Simulation summary

When BaCu2Se2 (I4/mmm) is calculated with PET-OMAD-S (machine-learned potential), the entropy at 298.15 K is 222.45 J/(mol K).

When CdZnSeTe (P3m1) is calculated with DFT-PBEsol, the entropy at 298.15 K is 173.48 J/(mol K).

When MnSnO$_{3}$ (manganese metastannate) (R3c, rhombohedral) is calculated with PBEsol, harmonic, the top of the phonon spectrum by PBEsol is 624 cm⁻¹, the most imaginary phonon (negative, or 0 if there is none) by PBEsol is 0 cm⁻¹, the lowest optical phonon at Γ (negative if imaginary) by PBEsol is 113 cm⁻¹ and the harmonic heat capacity at 298 K by PBEsol is 101.5 J/(mol K).

As measured, RbCaF3 (Pm-3m) has a melting point of 1383 K. When RbCaF$_{3}$ (rubidium calcium trifluoride) (Pm$\bar{3}$m, cubic) is calculated with PET-MAD, by thermodynamic integration, the melting point by a universal potential is 1323 K, the heat of fusion by a universal potential is 82.5 kJ/mol and the change of volume on melting by a universal potential is 18.8 %.

We ran a learned potential, harmonic, on a structure that the potential relaxed and DFT didn't on Ca2BiI (R-3m) and found that its ratio of the lowest phonon gap's upper edge to its lower (1 if there is no gap) by a learned potential is 1.67, its zero-point energy by a learned potential is 19.9 meV per atom and its vibrational entropy at 298 K by a learned potential is 184.8 J/(mol K).

When ZrTi$_{2}$C$_{3}$ (Immm, orthorhombic) is calculated with DFT-PBEsol, the lowest optical phonon at the zone centre (negative if imaginary) is 248.8 cm⁻¹, the mean linear thermal expansion coefficient at 300 K is 5.856 10⁻⁶/K, the mean Grüneisen parameter at 300 K is 1.605, the heat capacity at constant pressure at 300 K is 108.84 J/(mol K) and the entropy at 298.15 K is 86.64 J/(mol K).

When HoCoIn$_{5}$ (P4/mmm, tetragonal) is calculated with PBEsol, quasi-harmonic to first order, at constant pressure, with the electrons' part, if any, the heat capacity at constant pressure at 300 K by PBEsol is 175.7 J/(mol K).

We ran a learned potential, harmonic, at constant volume, on a structure that the potential relaxed and DFT didn't on HfZrGa (P6$_{3}$/mmc, hexagonal) and found that its harmonic heat capacity at 298 K by a learned potential is 71.7 J/(mol K).

When TaB (CrB type, Cmcm) is measured, the heat capacity is 47.34 J/(mol K). When TaB (I41/amd) is calculated with PBEsol, quasi-harmonic to first order, at constant pressure, the heat capacity at constant pressure at 300 K by PBEsol is 38.2 J/(mol K).

We ran r2SCAN, harmonic, at constant volume on TlLu(CO3)2 (C2/c) and found that its harmonic heat capacity at 298 K by r2SCAN is 163 J/(mol K).

We ran a learned potential, harmonic, at constant volume, on a structure that the potential relaxed and DFT didn't on Lu7Y2Pd6Cu (P4mm) (element: Y) and found that its harmonic heat capacity at 298 K by a learned potential is 392 J/(mol K).

When LaRu$_{3}$B$_{2}$ (P6/mmm, hexagonal) is calculated with PET-OMAD-S (machine-learned potential), the mean linear thermal expansion coefficient at 300 K is 9.401 10⁻⁶/K, the mean Grüneisen parameter at 300 K is 2.243, the heat capacity at constant pressure at 300 K is 130.98 J/(mol K) and the entropy at 298.15 K is 169.20 J/(mol K).

We ran DFT-PBEsol on SrAl$_{4}$ (I4/mmm, tetragonal) and found that its lowest optical phonon at the zone centre (negative if imaginary) is 67.89 cm⁻¹, its mean linear thermal expansion coefficient at 300 K is 15.12 10⁻⁶/K, its mean Grüneisen parameter at 300 K is 1.478, its heat capacity at constant pressure at 300 K is 117.10 J/(mol K) and its entropy at 298.15 K is 151.30 J/(mol K).

Experiment gives W (Im-3m) a linear thermal expansion coefficient of 4.6 10⁻⁶/K (wire), a Grüneisen parameter of 1.62 (derived from expansion, compressibility and heat capacity), a heat capacity of 24.6 J/(mol K) (at STP) and a standard entropy of 33.5 J/(mol K) (bcc, 298 K). When W (Im-3m) is calculated with PET-OMAD-S (machine-learned potential), the mean linear thermal expansion coefficient at 300 K is 5.204 10⁻⁶/K, the mean Grüneisen parameter at 300 K is 1.829, the heat capacity at constant pressure at 300 K is 24.00 J/(mol K) and the entropy at 298.15 K is 33.84 J/(mol K).

We ran a learned potential, harmonic, at constant volume, on a structure that the potential relaxed and DFT didn't on Y4HgTe3 (Pm-3m) and found that its harmonic heat capacity at 298 K by a learned potential is 193.6 J/(mol K).

We ran PBEsol, harmonic, at constant volume on HfFe4P2 (P42/mnm) and found that its harmonic heat capacity at 298 K by PBEsol is 150.5 J/(mol K).

When ordered Al$_{0.75}$In$_{0.25}$Sb (P$\bar{4}$3m, cubic) is calculated with PET-OMAD-S (machine-learned potential), the mean linear thermal expansion coefficient at 300 K is 8.334 10⁻⁶/K, the mean Grüneisen parameter at 300 K is 0.953, the heat capacity at constant pressure at 300 K is 46.64 J/(mol K) and the entropy at 298.15 K is 71.34 J/(mol K).

Experimentally, HfN (Fm-3m) has a linear thermal expansion coefficient of 6.9 10⁻⁶/K (cubic B1, 273 to 1273 K), a heat capacity of 40.4 J/(mol K) and a standard entropy of 45.2 J/(mol K) (cubic, 298 K). When rock-salt HfN (Fm-3m) is calculated with DFT-PBEsol, the mean linear thermal expansion coefficient at 300 K is 6.078 10⁻⁶/K, the mean Grüneisen parameter at 300 K is 1.839, the heat capacity at constant pressure at 300 K is 40.02 J/(mol K) and the entropy at 298.15 K is 44.14 J/(mol K).

When HfTiMoB$_{2}$ (Amm2, orthorhombic) is calculated with PBEsol, harmonic, the ratio of the lowest phonon gap's upper edge to its lower (1 if there is no gap) by PBEsol is 1.49, the zero-point energy by PBEsol is 63.9 meV per atom and the vibrational entropy at 298 K by PBEsol is 100.5 J/(mol K).

We ran PET-MAD, anharmonic (SCPH), at 300 K, on a structure that the potential relaxed and DFT didn't on TlCu$_{4}$Se$_{3}$ (P4/mmm, tetragonal) (temperature: 300) and found that its volume at 300 K by SCPH in a learned potential is 19.91 Å³ per atom and its vibrational entropy at 300 K by SCPH in a learned potential is 369.6 J/(mol K).

Experimentally, KH (Fm-3m) has a linear thermal expansion coefficient of 36 10⁻⁶/K (300 to 673 K) and a heat capacity of 37.91 J/(mol K) (B1, 298 K). We ran PET-OMAD-S (machine-learned potential) on NaCl-type potassium hydride (KH) (remark: doubtful) and found that its mean linear thermal expansion coefficient at 300 K is 45.69 10⁻⁶/K, its mean Grüneisen parameter at 300 K is 1.399, its heat capacity at constant pressure at 300 K is 39.64 J/(mol K) and its entropy at 298.15 K is 52.60 J/(mol K).

When RbCoO$_{2}$ (Cmcm, orthorhombic) is calculated with PBEsol, harmonic, the ratio of the lowest phonon gap's upper edge to its lower (1 if there is no gap) by PBEsol is 1.18, the zero-point energy by PBEsol is 53.3 meV per atom and the vibrational entropy at 298 K by PBEsol is 116.0 J/(mol K).

When AcPdH$_{3}$ (Pm$\bar{3}$m, cubic) is calculated with PBEsol, harmonic, the ratio of the lowest phonon gap's upper edge to its lower (1 if there is no gap) by PBEsol is 1.47, the zero-point energy by PBEsol is 85.3 meV per atom, the vibrational entropy at 298 K by PBEsol is 113.0 J/(mol K) and the harmonic heat capacity at 298 K by PBEsol is 80.0 J/(mol K).

When alpha-silver gallate (AgGaO2) (R$\bar{3}$m, rhombohedral) is calculated with DFT-PBEsol, the entropy at 298.15 K is 88.28 J/(mol K).

As measured, AlAs (F-43m) has a linear thermal expansion coefficient of 5.2 10⁻⁶/K (300 K), a Grüneisen parameter of 0.66 (high-temperature value, thermal expansion), a heat capacity of 46 J/(mol K) (single crystal) and a standard entropy of 60.2 J/(mol K) (cubic, 298 K). We ran DFT (LDA) on zinc-blende AlAs (F-43m) and found that its mean linear thermal expansion coefficient at 300 K is 3.855 10⁻⁶/K, its mean Grüneisen parameter at 300 K is 0.537, its heat capacity at constant pressure at 300 K is 44.04 J/(mol K) and its entropy at 298.15 K is 54.52 J/(mol K).

When TlReO$_{4}$ (thallium(I) perrhenate) (I4$_{1}$/a, tetragonal) is calculated with r2SCAN, harmonic, the ratio of the lowest phonon gap's upper edge to its lower (1 if there is no gap) by r2SCAN is 2.05, the zero-point energy by r2SCAN is 61.9 meV per atom, the vibrational entropy at 298 K by r2SCAN is 195.6 J/(mol K) and the harmonic heat capacity at 298 K by r2SCAN is 115.2 J/(mol K).

We ran r2SCAN+rVV10, harmonic, at constant volume on cubic potassium silicofluoride (K2SiF6) (Fm$\bar{3}$m, cubic) and found that its harmonic heat capacity at 298 K by r2SCAN is 177.3 J/(mol K).

When NbB (niobium monoboride) (Fm$\bar{3}$m, cubic) is calculated with PBEsol, quasi-harmonic to first order, at constant pressure, the heat capacity at constant pressure at 300 K by PBEsol is 36.4 J/(mol K).

We ran DFT (LDA) on rocksalt strontium monoselenide (SrSe) (Fm$\bar{3}$m, cubic) and found that its mean linear thermal expansion coefficient at 300 K is 13.27 10⁻⁶/K, its mean Grüneisen parameter at 300 K is 1.429, its heat capacity at constant pressure at 300 K is 49.20 J/(mol K) and its entropy at 298.15 K is 79.46 J/(mol K).

We ran PBEsol, quasi-harmonic to first order, at constant pressure, with the electrons' part, if any on La$_{2}$Yb$_{2}$Sb$_{3}$ (I2$_{1}$3, cubic) and found that its heat capacity at constant pressure at 300 K by PBEsol is 179.9 J/(mol K).

When PbTe (Fm-3m) is measured, the linear thermal expansion coefficient is 19.8 10⁻⁶/K (300 K), the Grüneisen parameter is 2.03 (rocksalt, temperature-independent value, diffraction), the heat capacity is 50.6 J/(mol K) (cubic, 298 K) and the standard entropy is 110 J/(mol K) (298.15 K, evaluated compilation). When rocksalt lead(II) telluride (PbTe) is calculated with PET-OMAD-S (machine-learned potential), the mean linear thermal expansion coefficient at 300 K is 25.32 10⁻⁶/K, the mean Grüneisen parameter at 300 K is 2.518, the heat capacity at constant pressure at 300 K is 52.22 J/(mol K) and the entropy at 298.15 K is 111.02 J/(mol K).

When K$_{2}$HgO$_{2}$ (I4/mmm, tetragonal) is calculated with PET-OMAD-S (machine-learned potential), the lowest optical phonon at the zone centre (negative if imaginary) is 83.30 cm⁻¹, the mean linear thermal expansion coefficient at 300 K is 29.90 10⁻⁶/K, the thermal expansion coefficient across the c axis at 300 K is 38.23 10⁻⁶/K, the thermal expansion coefficient along the c axis at 300 K is 13.24 10⁻⁶/K, the mean Grüneisen parameter at 300 K is 1.449 and the heat capacity at constant pressure at 300 K is 116.35 J/(mol K).